| Formula | Symmetry | System | expt. | Method | Remark | Result |
|---|---|---|---|---|---|---|
| L12 Fe3Al | Pm-3m | - | Fe3Al (Fm-3m): formation enthalpy -78 kJ/mol, or -0.202 eV/atom (assessed experimental data) | PET-OMat-S (machine-learned potential) | - | energy of formation -0.2 eV/atom |
| BiAl2S4 | P4/nnc | S vacancy | - | r2SCAN with HSE06 band edges | - | emission width at 300 K (hole capture at charge +1) 0.56 eV |
| Cs₃KAu₂Sb₂ | Pm | - | - | r2SCAN+rVV10 | - | field gradient Vzz (K) 0.115 ×10²¹ V/m²; field gradient's asymmetry (K) 0.12; quadrupole coupling size (K) 0.168 MHz; highest NQR line (K) 0.084 MHz |
| Ti6AlSb2 | P-62m | - | - | r²SCAN | - | states at the Fermi level 0.35 per eV per atom |
| C₇H₁₂AgN₅S₃ | P1̄ | - | - | r2SCAN+rVV10 | - | volume 10 Å³/atom |
| C₄H₁₂I₄N₂ | P1̄ | - | - | GW (G0W0 from r2SCAN) | - | calculated smallest direct gap 3.971 eV |
| Sc₂NiIr₃ | R3̄m | - | - | r²SCAN | - | colour CIELAB (L*) 85; colour CIELAB (a*) 0.00; colour CIELAB (b*) 1; colour CIELAB (C*) 1 |
| Ru₂OBr₈ | C2/m | - | - | r2SCAN+rVV10 | - | energy above hull 34 meV/atom; cohesive energy 2.93 eV/atom; density 4.79 g/cm³ |
| Y₇Au₂Te₂ | Imm2 | - | - | r²SCAN | metallic, and in good metals electrons carry most of the heat | bulk over shear modulus 2.04; longitudinal sound speed 3.95 km/s; transverse sound speed 2.15 km/s; mean sound speed 2.40 km/s; Debye temperature 235 K; minimum lattice thermal conductivity 0.50 W/(m K) |
| Ac₂WN₄ | C2/m | - | - | r²SCAN | - | volume 17 Å³/atom |
| Li₄WO₅ | P1̄ | - | - | r²SCAN | - | electron mass (at 29° from the normal to the ab plane) 2.4 m_e; electron mass (at 22° from a) 3.7 m_e; electron mass (at 28° from b) 5.1 m_e |
| KCu₂NbS₄ | Ama2 | - | - | r²SCAN | signs depend on the cell's orientation | second-harmonic coefficient (d31) 8.53 pm/V; second-harmonic coefficient (d32) -6.97 pm/V; second-harmonic coefficient (d33) -2.53 pm/V |
| CeIrSb | Pnma | (010) surface, 9.1 Å film | - | r²SCAN | - | surface energy 1.1 J/m2 |
| BaSr₂As₂ | P3̄m1 | Co replacing Sr, Δμ at the growth limit of lowest defect ΔHf | - | r2SCAN+rVV10 with HSE06 band edges | - | formation energy with Fermi level at valence band top (charge +3) 1.79 eV; formation energy with Fermi level at valence band top (charge +2) 1.70 eV; formation energy with Fermi level at valence band top (charge +1) 1.60 eV; formation energy with Fermi level at valence band top (charge 0) 2.20 eV; formation energy with Fermi level at valence band top (charge -1) 3.53 eV; formation energy with Fermi level at valence band top (charge -2) 5.95 eV |
| Hf₆PtSb₂ | P6̄2m | - | - | r²SCAN | - | bulk modulus 137 GPa |
| spinel CdRh₂O₄ | - | evaluated at temperature T = 600 K | - | r²SCAN | - | lattice thermal conductivity 11 W/(m K); isotopically pure lattice thermal conductivity 12 W/(m K); lattice thermal conductivity in 100 nm grains 7.3 W/(m K); lattice thermal diffusivity 3.6 mm²/s; isochoric heat capacity 3.15 MJ/(m³ K); heat capacity weighted anharmonic linewidth percent of frequency 1.2 |
| α-strontium germanate | - | Ge 3d core level, reference: germanium, in space group 227 | - | r²SCAN | - | binding energy from the valence band top 28.36 eV; binding energy shift -1.00 eV; initial state part of the shift -2.39 eV; screening part of the shift 1.39 eV |
| ScRh₃C | Pm3̄m | - | - | GGA-PBEsol | - | bulk modulus 240 GPa |
| NaYVO₄F | C2/m | - | - | r²SCAN | - | electron mass (at 2° from [10−1]) 1.5 m_e; electron mass (along b) 2.0 m_e; electron mass (at 20° from [101]) 2.6 m_e |
| KAgCl₃ | R3̄c | (0001) plane strained biaxially by +0.8% | - | LDA | - | volume 23 Å³/atom |
| Sc₄O | Cmce | - | - | r²SCAN | - | density 3.36 g/cm³; energy above competing phases 20 meV/atom; cohesive energy 5.06 eV/atom; states at Fermi level 0.79 per eV per atom |
| Pt₃Cu₁₆Au₂Zn₃ | P1 | short dopant–dopant distance | - | r²SCAN | - | shortest distance between the two Au atoms 2.776 Å |
| HgSnBi₂ (101) surface | Pmmn | - | - | r2SCAN+rVV10 | perhaps lowered by a distortion | surface energy 0.5 J/m2 |
| C₆H₆AgNO₄ | P2₁/c | - | - | r2SCAN+rVV10 | - | mean Bader charge (Ag) 0.65 e; mean Bader charge (C) 0.43 e; mean Bader charge (O) -1.08 e; mean Bader charge (N) -0.72 e; mean Bader charge (H) 0.30 e |
| NbAgCo₄ | F4̄3m | - | - | HSE06 | doubtful | energy of formation 0.0 eV/atom |
| Heusler Rh₂MnAl (110) surface | - | Rh₂MnAl-terminated, with Rh₂MnAl beneath | - | r²SCAN | - | moment within spheres of topmost atoms (Mn) 4.06 μB |
| CaGeSiO₅ | C2/c | Si vacancy | - | HSE06 | further charges may be stable | transition level above valence band (-2/-3) 3.33 eV; transition level below conduction band (-2/-3) 2.39 eV; transition level above valence band (-3/-4) 3.35 eV; transition level below conduction band (-3/-4) 2.37 eV |
| HfS₃/HfS₂ vdW heterojunction | - | - | - | r2SCAN+rVV10 | - | binding energy 15.3 meV/Å²; spacing 3.38 Å; interface dipole -0.0821 eV |
| Ga2S3 | I41md | holes | - | r2SCAN + spin-orbit coupling | - | Seebeck coefficient at 600 K (doping 1e+18 per cm³) 700 μV/K; Seebeck coefficient at 600 K (doping 1e+19 per cm³) 502 μV/K; Seebeck coefficient at 600 K (doping 1e+20 per cm³) 307 μV/K; Seebeck coefficient at 600 K (doping 1e+21 per cm³) 130 μV/K |
| PdSeO₄ (palladium selenate) | C2/c | keeping the PdSO₄ lattice | - | HSE06+BSE | - | energy of the lowest bright exciton 2.996 eV |
| Cs₂CdBr₂Cl₂ | I4/mmm | - | - | r2SCAN+rVV10 | - | energy above hull 0.0 meV/atom; cohesive energy 3.06 eV/atom; density 4.15 g/cm³ |
| perovskite calcium stannate | - | - | - | r²SCAN | - | Frohlich binding (hole) 357 meV; Frohlich binding (electron) 117 meV |